- Co2Pd, slab cut parallel to the (110) plane, about 7 Å thick ({100} on the underlying cubic axes), with Ag for the outermost Pd: GGA-PBE net spin moment 1.2 μB/atom
- caesium dichloroiodide (R-3m, #166): HSE calculated energy band gap 3.3 eV
- Co3SbN (Fd-3m): GGA-PBEsol (remark: the magnetic order is undecided) largest local moment 0.15 μ_B, magnetization 0.09 T, absolute spin polarisation at the Fermi level 48 %, min(E_non-FM) − E_FM 3 meV per magnetic atom
- HfNiSi (F-43m), at 8 GPa: GGA-PBE (remark: without LO-TO splitting) highest Γ-point phonon frequency 320 cm-1
- PbAc2I2 (P-3m1): vdW-DF-cx D_calc 7.00 g/cm^3
- NaMnAsO4 (Imma): r²SCAN+U formation energy per atom -1.8 eV/atom
- sodium metaantimonate (Cmcm, #63): r²SCAN formation energy per atom -1.7 eV/atom
- MgAl2 (I4/mmm, #139): r²SCAN D_calc 2.42 g/cm^3, crystal binding energy relative to isolated atoms 2.94 eV/atom, N(E_F) 0.392 per eV per atom
- SrCd4 (I4/mmm): WC mean atomic volume 26 Å^3/atom
- boric oxide (R-3c, #167), +2% biaxial strain in the (0001) plane: rev-vdW-DF2 (remark: doubtful) reciprocal of the direction-averaged inverse hole effective mass 2.021 m0
- NaMnBr3 (R-3): r²SCAN+U largest local moment 4.58 μ_B, magnetization 0.00 T, min(E_non-FM) − E_FM -1 meV per magnetic atom
- La2SnSe4 (C2), no spin: r²SCAN+rVV10 calculated min. direct gap 1.99 eV
- Be4TeSe3 (R3m): vdW-DF-cx net spin moment 0.0 μB/atom
- Sr2MnRuO6 (I4/m, #87): HSE largest local moment 3.22 μ_B, magnetization 0.00 T
- Cu2BeSiS4 (Pnma, #62): r²SCAN+rVV10 mean atomic volume 17 Å^3/atom
- cubic perovskite KPaO3, (1 0 0) facet: r²SCAN+rVV10 surface formation energy 1.2 J m⁻²
- lead dichloride (Fm-3m, #225), on the lattice of BaCl2: DFT-LDA conduction-band effective mass 0.48 m0
- arsenious acid (R-3, #148): r²SCAN+rVV10 formation energy per atom -1.1 eV/atom
- TiWMoAl5 (P4/mmm, #123): PET-OMat-S (machine-learned potential) lowest zone-center optical phonon frequency (negative if imaginary) 108.1 cm-1
- Sc2CF2 (P-3m1, #164): HSE calculated min. direct gap 2.37 eV
- Ga2AlPAs2 (Imm2, #44): GGA-PBE reciprocal of the direction-averaged inverse hole effective mass 0.156 m0, shear modulus (VRH average) 43.27 GPa, Young's modulus E in the Hill approximation 107.2 GPa
- YScAlN3 (P3m1, #156): PET-MAD-S 1.6 (machine-learned potential) (remark: without LO-TO splitting) highest Γ-point phonon frequency 705 cm-1
- rhombohedral rubidium germanium tribromide: GGA-PBE D_calc 3.49 g/cm^3, formation energy ΔE_cp relative to the most competing phases 12 meV/atom, crystal binding energy relative to isolated atoms 2.82 eV/atom
- Sc3MgO (Pm-3m): r²SCAN formation energy per atom -1.3 eV/atom
- Mg2AgRh (Fm-3m, #225): PET-OMAD-S (machine-learned potential) mean atomic volume 16 Å^3/atom
- BeV2O6 (C2/c): r²SCAN+rVV10 net spin moment 0.0 μB/atom
- ordered Mg0.25Zn0.75Ir (P4/mmm, #123): r²SCAN D_calc 14.89 g/cm^3, crystal binding energy relative to isolated atoms 4.53 eV/atom, N(E_F) 0.83 per eV per atom
- 211 MAX phase Nb2AlC: GGA-PBEsol mean atomic volume 14 Å^3/atom
- dibarium nitride (R-3m, #166), +3% biaxial strain in the (0001) plane, other dimensions held: optB88-vdW lowest zone-center optical phonon frequency (negative if imaginary) 62.37 cm-1
- K6YBi3 (Imm2, #44): r²SCAN+rVV10 mean atomic volume 40 Å^3/atom
- rocksalt potassium bromide (Fm-3m, #225): HSE06@PBE calculated energy band gap 5.6 eV [measured: optical gap 6.7 eV (lowest absorption peak)]
- A-type lanthanum(III) oxide, -1.2% uniaxial strain along [0001]: GGA-PBEsol lowest zone-center optical phonon frequency (negative if imaginary) 105.5 cm-1, average lattice thermal conductivity at 300 K 4.325 W m⁻¹ K⁻¹, 300 K lattice thermal conductivity (LTC) transverse to the c axis 4.237 W m⁻¹ K⁻¹, lattice contribution to the c-axis thermal conductivity at 300 K 4.499 W m⁻¹ K⁻¹, direction-averaged lattice contribution to the thermal conductivity at 300 K with every element isotopically pure 4.326 W m⁻¹ K⁻¹